cubic Laves phase TaCo2 by r²SCAN -> mean atomic volume 13 Å³ per atom [lab value: volume 12.59 Å³/atom (diffraction)]